| Element | Atomic electron affinity (eV) |
|---|---|
| nitrogen (N) | unbound |
| chromium (Cr) | 0.68 |